Laboratory data

In the laboratory, MoC (face-centred cubic, Fm-3m, Z = 4, quenched from Mo-C melt, alongside Mo2C) shows a unit cell volume of 78 Å³.

In the laboratory, Gd4Zn5Ge6 (Cmc21, Z = 4) shows a unit cell volume of 1220 Å³.

According to lab measurements, KFeB4O6F3 (P21/c, Z = 4, 298 K, diffraction) has a unit cell volume of 607 Å³.

According to lab measurements, BaO (sodium chloride structure, Fm-3m, Z = 4, 298 K) has a unit cell volume of 168 Å³.

According to lab measurements, Hg5Cl2O4 (Ibam, 44 atoms per cell, diffraction) has a unit cell volume of 831 Å³.

According to lab measurements, LaNi5P3 (Cmcm, Z = 4, diffraction) has a unit cell volume of 490 Å³.

In the laboratory, BaSnO3 (perovskite, Pm-3m, 5 atoms per cell) shows a unit cell volume of 69 Å³.

According to lab measurements, Cs2MgCl4 (Pnma, Z = 4, diffraction) has a unit cell volume of 972 Å³.